According to r2SCAN, Y3Zn3Zr2 (#71) has a V/N of 22.7 A^3/atom. According to r2SCAN, Ca3Cu4Zn4 (#217) has a Cu 3d orbital occupancy per atom of 9.8, a band center ε_3d − E_F of occupied Cu states of -3.22 eV, a Zn 3d orbital occupancy per atom of 10 and a band center ε_3d − E_F of occupied Zn states of -7.37 eV. At the r²SCAN+rVV10 level, Ag2Al2SeTe3 (#5) shows a calculated density of 5.30 g/cm³, an energy above the lowest-energy combination of other phases of 15 meV atom⁻¹ and a cohesive energy E_c of 3.47 eV per atom. At the r2SCAN level, Y2RhAgGa4 (Amm2) shows an elastic stiffness C11 of 150 GPa, an elastic stiffness C12 of 93.8 GPa, an elastic stiffness C13 of 52.1 GPa, an elastic stiffness C22 of 175 GPa, an elastic stiffness C23 of 69.3 GPa and an elastic stiffness C33 of 175 GPa. At the r2SCAN level, the (001) surface of Y3IrGa3 (C2/m) (ending in Ga over Ir) shows a mean of the two principal surface stresses (tension positive) of 2.2 N/m. According to r²SCAN+U, BiCrO6U (#163) has an energy separation to the next valence band of the same spin of 0.00 eV. At the r²SCAN+rVV10 shifted to the HSE06 gap level, In3AsSe3 (Pmn21) shows a static refractive index n(0) of 2.77, an electronic contribution to the dielectric constant of 7.69, an index of refraction n for 589 nm light of 3.08, a birefringence in the long-wavelength limit of 0.055, a 589 nm birefringence of 0.218 and an energy at which direct absorption first reaches 1 per micrometre of 1.45 eV. According to r²SCAN+rVV10, C10H17Cl4N3V (P-1) has an E above hull of 219 meV atom⁻¹, a cohesive energy E_c of 4.33 eV per atom and a calculated density of 1.60 g/cm³. According to r2SCAN, Al2Ba2H11Na (#139) has an E above hull of 26 meV atom⁻¹, a cohesive energy E_c of 2.77 eV per atom and a calculated density of 2.72 g/cm³. At the r²SCAN+rVV10 with HSE06 band edges level, tetragonal CsAuCl3(100) deposited on orthorhombic Sb2S3(100) shows an E_v(CsAuCl3) - E_v(Sb2S3) of -0.36 eV and an E_c(CsAuCl3) - E_c(Sb2S3) of -1.31 eV. According to r2SCAN, Ga2O8SbTa (#65) has a band gap E_g neglecting spin-orbit coupling (r2SCAN) of 2.35 eV. At the rev-vdW-DF2 level, C2H6Cd (P21/c) shows a V/N of 10.8 A^3/atom. As measured, it has a volume of 11.16 Å³/atom (150 K, diffraction).